Computed values

1. InMo4O6 in P4/mbm: r2SCAN+U per-atom electron population of the occupied O(2p) states 4.9, oxygen 2p band centre (filled states only, Fermi level at zero) -4.96 eV
2. ScCo<sub>2</sub>Ga<sub>3</sub> in Cmcm: r²SCAN bulk modulus K 115 GPa
3. La<sub>2</sub>Hf<sub>3</sub>O<sub>9</sub> in P-3c1: r²SCAN volume 14.4 Å^3/atom
4. Y<sub>3</sub>Au<sub>3</sub>Sb<sub>4</sub> in I-43d: r2SCAN shifted to the HSE06 gap α<sub>direct</sub> at λ = 589 nm 74 per μm, maximum theoretical PV efficiency for a 0.5-micrometer-thick absorber (direct absorption only) 24.2 %
5. Eu<sub>4</sub>As<sub>2</sub>O in I4/mmm: HSE calculated energy band gap 0.00 eV
6. BaNi4Si4 in I4/m: r²SCAN second-order elastic constant C<sub>16</sub> -31.0 GPa
7. Tl<sub>2</sub>AgNpBr<sub>8</sub> in P2/m: r2SCAN+U 6s-projected local density of states at the Fermi level per eV per thallium atom 0.43, 6p-projected local density of states at the Fermi level per eV per thallium atom 0.043, 4d-projected local density of states at the Fermi level per eV per silver atom 0.84, 6d-projected local density of states at the Fermi level per eV per neptunium atom 0.081, 5f-projected local density of states at the Fermi level per eV per neptunium atom 0.19, 4p-projected local density of states at the Fermi level per eV per bromine atom 0.46
8. Y<sub>3</sub>Ge<sub>2</sub> in P4/mbm: r²SCAN 4d-projected local density of states at the Fermi level per eV per yttrium atom 0.69, 4s-projected local density of states at the Fermi level per eV per germanium atom 0.019, 4p-projected local density of states at the Fermi level per eV per germanium atom 0.22
9. PbAs2O6 in P-31m, (11-22) surface: r²SCAN surface energy 0.56 J m⁻²
10. AgAlSeS in Cc, conduction electrons: HSE06 with spin–orbit coupling S (900 K, doping 1e+18 cm⁻³) -434 μV K⁻¹, S (900 K, doping 1e+19 cm⁻³) -242 μV K⁻¹, S (900 K, doping 1e+20 cm⁻³) -89 μV K⁻¹
11. BaZrO<sub>3</sub> in I4/mcm: DFT-LDA calculated largest gap near E<sub>F</sub> 3.019 eV, calculated HOMO-LUMO energy gap ΔE<sub>HL</sub> 3.019 eV [observed: BaZrO3 (Pm-3m): optical gap 4.76 eV (assuming an indirect gap, at an unstated temperature, from a Tauc plot of transmission, on a single crystal)]
12. BaLa2Fe2O7 in I4/mmm: r2SCAN+U shear elastic modulus 80.2 GPa, modulus of elasticity 206 GPa, Poisson coefficient 0.28, crystallographic density D<sub>x</sub> 6.57 g cm⁻³, bulk modulus (K) 159 GPa, A<sub>U</sub> 0.15
13. K<sub>3</sub>Cu<sub>3</sub>P<sub>2</sub> in R-3m, conduction electrons: HSE06 with spin–orbit coupling S (300 K, doping 1e+18 cm⁻³) -505 μV K⁻¹, S (300 K, doping 1e+19 cm⁻³) -309 μV K⁻¹, S (300 K, doping 1e+20 cm⁻³) -133 μV K⁻¹, S (300 K, doping 1e+21 cm⁻³) -43 μV K⁻¹
14. LaNi<sub>2</sub>Al in R-3m: r²SCAN calculated energy band gap 0.00 eV
15. Cs3YPu2Se6 in C2/m: r2SCAN+rVV10 net spin moment 0.00 μB per atom
16. MnFeO(BO<sub>3</sub>) in Pnma: r2SCAN+U shifted to the HSE06 gap refractive index along the a axis at 589 nm 2.53, index of refraction along b at a wavelength of 589 nm 2.35, refractive index n in the crystallographic c direction at λ = 589 nm 2.63